With r²SCAN with HSE06 band edges, we obtain for Al on Si's site in Al2Si2O7 in C2/c (in the growth that favours it most) a formation energy with Fermi level in mid gap of 0.28 eV.
Calculations on the N-terminated ε-TaN-structured TaN(11−21)–Ru(0001) interface with r²SCAN+rVV10 yield a work of separation of 3.43 J/m², a work of adhesion (at most twice the metal's surface energy) of 3.43 J/m², a contact angle of 87 degrees and a spacing of 1.29 Å.
With r²SCAN+rVV10, we obtain for orthorhombic Nb2PS10 in P2_12_12 a bulk over shear modulus of 1.42, a longitudinal sound speed of 3.42 km/s, a transverse sound speed of 2.06 km/s, a mean sound speed of 2.28 km/s, a Debye temperature of 233 K and a minimum lattice thermal conductivity of 0.49 W/(m K).
With r²SCAN+rVV10, we obtain for orthorhombic KEuBr3 in Cmcm an other spins edge below the valence band top of 3.64 eV and an other spins edge above the conduction band bottom of 0.53 eV.
With r2SCAN, we obtain for Ba9Ge4O in I4/m an electrons per atom (filled shells, O 2p) of 5.3 and a band centre from the valence band top (filled shells, O 2p) of -3.43 eV.
Calculations on NiNb2O6 in Pbcn (at 600 K) with r²SCAN+U yield a lattice thermal conductivity of 3.5 W/(m K), an isotopically pure lattice thermal conductivity of 3.6 W/(m K), a lattice thermal conductivity in 100 nm grains of 3.0 W/(m K), a lattice thermal diffusivity of 1.0 mm²/s, an isochoric heat capacity of 3.40 MJ/(m³ K) and a heat capacity weighted anharmonic linewidth percent of frequency of 4.1.
With r²SCAN+rVV10, we obtain for (NH4)2SO3·H2O in P21/c a volume of 8.9 Å³ per atom. As measured, it has a volume of 9.20 Å³/atom (diffraction).
Calculations on the (211) surface of K2TaWO6 in Fm-3m with r2SCAN yield a work function of 3.25 eV.
With PBEsol, we obtain for tetragonal Be2CuScTe4 in I-42m a volume of 25.6 Å³ per atom.
Calculations on orthorhombic Co5NiAl6 in Cmmm with r2SCAN yield an elastic constant (C11) of 364 GPa, an elastic constant (C12) of 44.8 GPa, an elastic constant (C13) of 116 GPa, an elastic constant (C22) of 363 GPa, an elastic constant (C23) of 115 GPa and an elastic constant (C33) of 321 GPa.
With r²SCAN with HSE06 band edges, we obtain for Pb on Bi's site in Ba2BiTaO6 in C2/m (in the growth that favours it most) (remark: The perfect crystal gains by a distortion that a defect or a carrier set off in another calculation, so it is probably unstable at 0 K, and these numbers are for the undistorted form) a formation energy with Fermi level at valence band top (charge -1) of 1.36 eV.
With r2SCAN, we obtain for Fe replacing Rh in rhombohedral LiRhF6 in R-3 (1 in every 4 substituted) a largest spin moment on one atom of 2.482 μB.
With r2SCAN, we obtain for SrRuO4 in I41/a a mean on site force constant (Sr) of 102 N/m, a mean on site force constant (Ru) of 657 N/m and a mean on site force constant (O) of 214 N/m.
Calculations on InAl7N8 in Cm with r2SCAN yield a switching barrier upper bound of 375 meV/atom, a polar well depth upper bound of 232 meV/atom, an ideal switching field upper bound of 155 MV/cm and a non-polar reference's energy above the crystal of 375 meV/atom.
With r²SCAN+SOC, we obtain for a (10-10)-oriented surface of hexagonal ZrPdSi in P-62m (5.7-Å-thick slab) a density of states within about 0.2 eV of the Fermi level of 0.866 states/eV per atom.
Calculations on monoclinic arsenic(III) selenide (As2Se3) in C2/m with r²SCAN + SOC (remark: The undoped crystal's own electrons and holes change the coefficient by 10 μV/K or more up to 10¹⁸ per cm³ at 600 K and up to 10¹⁹ at 900 K, and the second set's often at heavier doping and lower temperature too. Those values, of which some even have their sign reversed, hang on the gap, and on giving electrons and holes the same relaxation time. r2SCAN usually makes a gap too narrow. HSE06 gives these bands a gap of 1.03 eV) yield a undoped Seebeck coefficient (best conducting, 600 K) of -405 μV/K, a undoped Seebeck coefficient (best conducting, 900 K) of -291 μV/K, a undoped Seebeck coefficient (second, 600 K) of -294 μV/K and a undoped Seebeck coefficient (second, 900 K) of -183 μV/K.